r2SCAN+rVV10, harmonic gives Ge3As2P (C2/m) a first phonon band gap edge ratio from r2SCAN (upper/lower, 1 when there is no gap) of 1.09, a r2SCAN ZPE of 37.1 meV atom⁻¹ and an entropy of lattice vibrations at 298 K at the r2SCAN level of 186.0 J/(mol K).

r2SCAN, harmonic gives BaCu4Se3 (Cmcm) a first phonon band gap edge ratio from r2SCAN (upper/lower, 1 when there is no gap) of 1.03, a r2SCAN ZPE of 21.5 meV atom⁻¹ and an entropy of lattice vibrations at 298 K at the r2SCAN level of 348.8 J/(mol K).

r2SCAN+rVV10, harmonic predicts that SiSe (Cmc21) has a first phonon band gap edge ratio from r2SCAN (upper/lower, 1 when there is no gap) of 1.05, a r2SCAN ZPE of 45.6 meV atom⁻¹ and an entropy of lattice vibrations at 298 K at the r2SCAN level of 60.2 J/(mol K).

r2SCAN, harmonic gives Bi1 Ca2 O6 V1 (Cmc2$_1$) a first phonon band gap edge ratio from r2SCAN (upper/lower, 1 when there is no gap) of 1.03, a r2SCAN ZPE of 63.0 meV atom⁻¹ and an entropy of lattice vibrations at 298 K at the r2SCAN level of 221 J/(mol K).

r2SCAN, harmonic predicts that RbCu2VS4 (Ama2) has a first phonon band gap edge ratio from r2SCAN (upper/lower, 1 when there is no gap) of 1.06, a r2SCAN ZPE of 39.4 meV atom⁻¹ and an entropy of lattice vibrations at 298 K at the r2SCAN level of 257.6 J/(mol K).

r2SCAN, harmonic predicts that Cu1 Li1 O1 (I4/mmm) has a first phonon band gap edge ratio from r2SCAN (upper/lower, 1 when there is no gap) of 1.06, a r2SCAN ZPE of 64.0 meV atom⁻¹ and an entropy of lattice vibrations at 298 K at the r2SCAN level of 61.8 J/(mol K).

harmonic phonons (r2SCAN, with PBEsol+U's Born charges) predicts that Ga1 Li5 Ni4 O12 Ti2 (C2) has a first phonon band gap edge ratio from r2SCAN (upper/lower, 1 when there is no gap) of 1, a r2SCAN ZPE of 67.8 meV atom⁻¹, an entropy of lattice vibrations at 298 K at the r2SCAN level of 394 J/(mol K), a molar heat capacity at constant volume at 298 K (harmonic, r²SCAN) of 458 J/(mol K) and a volumetric lattice heat capacity C$_V$/V at 298 K from r2SCAN harmonic phonons of 3.65 MJ/(m³·K).

r2SCAN, harmonic gives Pt2MoO4 (C2/c) a first phonon band gap edge ratio from r2SCAN (upper/lower, 1 when there is no gap) of 1.03, a r2SCAN ZPE of 67.9 meV atom⁻¹ and an entropy of lattice vibrations at 298 K at the r2SCAN level of 148.4 J/(mol K).

r2SCAN, harmonic gives B1 P1 (P6$_3$mc) a first phonon band gap edge ratio from r2SCAN (upper/lower, 1 when there is no gap) of 1.26, a r2SCAN ZPE of 102.4 meV atom⁻¹ and an entropy of lattice vibrations at 298 K at the r2SCAN level of 19.2 J/(mol K). Measurements on B1 P1 (zincblende, F-43m) find a standard entropy of 26.8 J/(mol K) (298.15 K).

r2SCAN+rVV10, harmonic gives Cd4 Te5 Zn1 (R3m) (element: Te) a first phonon band gap edge ratio from r2SCAN (upper/lower, 1 when there is no gap) of 1, a r2SCAN ZPE of 19.6 meV atom⁻¹, an entropy of lattice vibrations at 298 K at the r2SCAN level of 465 J/(mol K), a Te phonon band center from r2SCAN of 109 cm-1, a mean force constant of Te (r2SCAN) of 108 N/m and an RMS displacement of Te along one axis at 0 K (r2SCAN) of 0.0426 Å.

r2SCAN+rVV10, harmonic predicts that TaNi2Se2 (Pnma) has a first phonon band gap edge ratio from r2SCAN (upper/lower, 1 when there is no gap) of 1.04, a r2SCAN ZPE of 31.9 meV atom⁻¹ and an entropy of lattice vibrations at 298 K at the r2SCAN level of 164.5 J/(mol K).

r2SCAN, harmonic gives B4 Mn1 Pr1 (I4/mmm) a first phonon band gap edge ratio from r2SCAN (upper/lower, 1 when there is no gap) of 1.07, a r2SCAN ZPE of 85.2 meV atom⁻¹ and an entropy of lattice vibrations at 298 K at the r2SCAN level of 89.4 J/(mol K).

r2SCAN, harmonic predicts that Zr2VAl3 (R-3m) has a first phonon band gap edge ratio from r2SCAN (upper/lower, 1 when there is no gap) of 1, a r2SCAN ZPE of 42.3 meV atom⁻¹ and an entropy of lattice vibrations at 298 K at the r2SCAN level of 155.4 J/(mol K).

r2SCAN+rVV10, harmonic gives orthorhombic GeS$_2$ a first phonon band gap edge ratio from r2SCAN (upper/lower, 1 when there is no gap) of 1.46, a r2SCAN ZPE of 44.0 meV atom⁻¹ and an entropy of lattice vibrations at 298 K at the r2SCAN level of 88.2 J/(mol K). In experiments on GeS2 (Fdd2), the standard entropy is 87.4 J/(mol K) (orthorhombic, 298 K).

r2SCAN+rVV10, harmonic predicts that Au1 Te4 Y5 (I4/m) (element: Au) has a first phonon band gap edge ratio from r2SCAN (upper/lower, 1 when there is no gap) of 1, a r2SCAN ZPE of 21.8 meV atom⁻¹, an entropy of lattice vibrations at 298 K at the r2SCAN level of 414 J/(mol K), an Au phonon band center from r2SCAN of 88 cm-1, a mean force constant of Au (r2SCAN) of 106 N/m and an RMS displacement of Au along one axis at 0 K (r2SCAN) of 0.034 Å.

r2SCAN, harmonic gives K1 O3 V1 (Pbcm) a first phonon band gap edge ratio from r2SCAN (upper/lower, 1 when there is no gap) of 1.26, a r2SCAN ZPE of 65.8 meV atom⁻¹ and an entropy of lattice vibrations at 298 K at the r2SCAN level of 126.0 J/(mol K).

r2SCAN, harmonic gives KPt2Se3 (P-3m1) a first phonon band gap edge ratio from r2SCAN (upper/lower, 1 when there is no gap) of 1.06, a r2SCAN ZPE of 26.7 meV atom⁻¹ and an entropy of lattice vibrations at 298 K at the r2SCAN level of 231.6 J/(mol K).

harmonic phonons (r2SCAN, with PBEsol+U's Born charges) gives Ni1 O4 S1 (Cmcm) a first phonon band gap edge ratio from r2SCAN (upper/lower, 1 when there is no gap) of 1.16, a r2SCAN ZPE of 94.4 meV atom⁻¹, an entropy of lattice vibrations at 298 K at the r2SCAN level of 91.2 J/(mol K) and a molar heat capacity at constant volume at 298 K (harmonic, r²SCAN) of 96.0 J/(mol K). As measured, it has a standard entropy of 101.3 J/(mol K) (298.15 K, evaluated compilation) and a heat capacity of 97.68 J/(mol K) (298.15 K, evaluated compilation).

r2SCAN, harmonic gives N2 Pr1 Ti1 (Pmmn) a first phonon band gap edge ratio from r2SCAN (upper/lower, 1 when there is no gap) of 1.04, a r2SCAN ZPE of 60.2 meV atom⁻¹ and an entropy of lattice vibrations at 298 K at the r2SCAN level of 83.6 J/(mol K).

r2SCAN, harmonic predicts that SrAl2O4 (P21) has a first phonon band gap edge ratio from r2SCAN (upper/lower, 1 when there is no gap) of 1.05, a r2SCAN ZPE of 79.3 meV atom⁻¹ and an entropy of lattice vibrations at 298 K at the r2SCAN level of 125.3 J/(mol K). As measured, it has a standard entropy of 108.8 J/(mol K) (298 K).

r2SCAN, harmonic predicts that Hf2 N4 Zr1 (Cmcm) has a first phonon band gap edge ratio from r2SCAN (upper/lower, 1 when there is no gap) of 1, a r2SCAN ZPE of 67.3 meV atom⁻¹ and an entropy of lattice vibrations at 298 K at the r2SCAN level of 138.6 J/(mol K).

r2SCAN, harmonic gives Al2 Ge1 Se1 (I$\bar{4}$2d) a first phonon band gap edge ratio from r2SCAN (upper/lower, 1 when there is no gap) of 1.22, a r2SCAN ZPE of 40.5 meV atom⁻¹ and an entropy of lattice vibrations at 298 K at the r2SCAN level of 116.4 J/(mol K).

r2SCAN, harmonic gives Na3MgP (P4/nmm) a first phonon band gap edge ratio from r2SCAN (upper/lower, 1 when there is no gap) of 1, a r2SCAN ZPE of 29.1 meV atom⁻¹ and an entropy of lattice vibrations at 298 K at the r2SCAN level of 183.5 J/(mol K).

r2SCAN, harmonic predicts that Au3 Ca8 Si12 (Amm2) has a first phonon band gap edge ratio from r2SCAN (upper/lower, 1 when there is no gap) of 1.07, a r2SCAN ZPE of 39.2 meV atom⁻¹ and an entropy of lattice vibrations at 298 K at the r2SCAN level of 681 J/(mol K).

r2SCAN, harmonic predicts that As1 B1 O5 Pb1 (P3$_1$) (element: Pb) has a first phonon band gap edge ratio from r2SCAN (upper/lower, 1 when there is no gap) of 1.02, a r2SCAN ZPE of 83.8 meV atom⁻¹, an entropy of lattice vibrations at 298 K at the r2SCAN level of 164.0 J/(mol K), a Pb phonon band center from r2SCAN of 68 cm-1, a mean force constant of Pb (r2SCAN) of 77 N/m and an RMS displacement of Pb along one axis at 0 K (r2SCAN) of 0.0372 Å.

r2SCAN, harmonic gives O6 Te1 Zn3 (R3) a first phonon band gap edge ratio from r2SCAN (upper/lower, 1 when there is no gap) of 1.06, a r2SCAN ZPE of 64.8 meV atom⁻¹ and an entropy of lattice vibrations at 298 K at the r2SCAN level of 202 J/(mol K).

r2SCAN, harmonic gives Y4In2O (I4/mmm) a first phonon band gap edge ratio from r2SCAN (upper/lower, 1 when there is no gap) of 1.49, a r2SCAN ZPE of 27.5 meV atom⁻¹ and an entropy of lattice vibrations at 298 K at the r2SCAN level of 270.2 J/(mol K).

r2SCAN, harmonic gives Co1 Ga2 V1 (Pnma) a first phonon band gap edge ratio from r2SCAN (upper/lower, 1 when there is no gap) of 1, a r2SCAN ZPE of 33.7 meV atom⁻¹ and an entropy of lattice vibrations at 298 K at the r2SCAN level of 126.4 J/(mol K).

r2SCAN, harmonic gives Al1 Mg1 O4 Sc1 (P2$_1$/m) a first phonon band gap edge ratio from r2SCAN (upper/lower, 1 when there is no gap) of 1, a r2SCAN ZPE of 78.9 meV atom⁻¹ and an entropy of lattice vibrations at 298 K at the r2SCAN level of 100.8 J/(mol K).

r2SCAN, harmonic predicts that Al9 In1 Ni6 Tb2 (P6/mmm) (element: In) has a first phonon band gap edge ratio from r2SCAN (upper/lower, 1 when there is no gap) of 1, a r2SCAN ZPE of 41.5 meV atom⁻¹, an entropy of lattice vibrations at 298 K at the r2SCAN level of 490 J/(mol K), an In phonon band center from r2SCAN of 112 cm-1, a mean force constant of In (r2SCAN) of 99 N/m and an RMS displacement of In along one axis at 0 K (r2SCAN) of 0.0391 Å.

harmonic phonons (r2SCAN, with PBEsol+U's Born charges) gives Ba2 O8 Ru3 (C2/m) a first phonon band gap edge ratio from r2SCAN (upper/lower, 1 when there is no gap) of 1, a r2SCAN ZPE of 61.0 meV atom⁻¹, an entropy of lattice vibrations at 298 K at the r2SCAN level of 281 J/(mol K) and a molar heat capacity at constant volume at 298 K (harmonic, r²SCAN) of 256 J/(mol K).

r2SCAN+rVV10, harmonic gives Ag3 Se4 V1 (P$\bar{4}$3m) (element: Ag) a first phonon band gap edge ratio from r2SCAN (upper/lower, 1 when there is no gap) of 1.16, a r2SCAN ZPE of 27.1 meV atom⁻¹, an entropy of lattice vibrations at 298 K at the r2SCAN level of 328.8 J/(mol K), an Ag phonon band center from r2SCAN of 93 cm-1, a mean force constant of Ag from dispersion-corrected r2SCAN of 78 N/m and an RMS displacement of Ag along one axis at 0 K (r2SCAN) of 0.0543 Å.